Simulation summary

When Sr2CuO3 (Immm) is measured, the volume is 14.54 Å³/atom (diffraction). When Sr$_{2}$CuO$_{3}$ in Immm, No. 71 is calculated with r²SCAN, the average volume per atom is 14.5 Å³ per atom.
In experiments on GeS2 (I-42d), the volume is 22.88 Å³/atom (diffraction). We ran GGA-PBEsol on GeS$_{2}$ in I$\bar{4}$2d, No. 122 and found that its average volume per atom is 23.5 Å³ per atom.
When tetragonal NaGaTe2 in I4/mcm, No. 140 is calculated with r²SCAN, the average volume per atom is 29.1 Å³ per atom.
We ran r²SCAN on CaCoRuP$_{2}$ in I$\bar{4}$m2, No. 119 and found that its average volume per atom is 16.0 Å³ per atom.
When LiNbRhIn in F$\bar{4}$3m, No. 216 is calculated with r²SCAN, the average volume per atom is 15.7 Å³ per atom.
We ran r²SCAN+rVV10 on Ca$_{2}$NiGa in R3m, No. 160 and found that its average volume per atom is 26.8 Å³ per atom.
We ran GGA-PBEsol on CeNiCd in P-62m and found that its average volume per atom is 19.7 Å³ per atom.
We ran r²SCAN on Nb$_{3}$MoCo$_{3}$Al in P$\bar{6}$m2, No. 187 and found that its average volume per atom is 14.4 Å³ per atom.
We ran r²SCAN on Ce$_{2}$Pt$_{4}$BeSi$_{3}$ in P$\bar{4}$m2, No. 115 and found that its average volume per atom is 17.4 Å³ per atom.
We ran GGA-PBEsol on BaPd$_{2}$Sn in C2/m, No. 12 and found that its average volume per atom is 25.1 Å³ per atom.
We ran r²SCANh on KIrS$_{2}$ in R$\bar{3}$m, No. 166 and found that its average volume per atom is 19.9 Å³ per atom.
When NaCaCl$_{3}$ in R$\bar{3}$, No. 148 is calculated with r²SCAN+rVV10, the average volume per atom is 25.9 Å³ per atom.
In experiments on C4H8N12O6 (P21/c), the volume is 10.07 Å³/atom (293 K, diffraction). When C$_{4}$H$_{8}$N$_{12}$O$_{6}$ in P2$_{1}$/c, No. 14 is calculated with r²SCAN+rVV10, the average volume per atom is 9.3 Å³ per atom.
When BaIrSi in Cmce, No. 64 is calculated with r²SCAN, the average volume per atom is 26.4 Å³ per atom.
We ran r²SCAN on PdPtAu$_{4}$ in Amm2, No. 38 and found that its average volume per atom is 16.7 Å³ per atom.
We ran GGA-PBEsol on Zr$_{3}$HfCN$_{3}$ in P4/mmm, No. 123 and found that its average volume per atom is 11.9 Å³ per atom.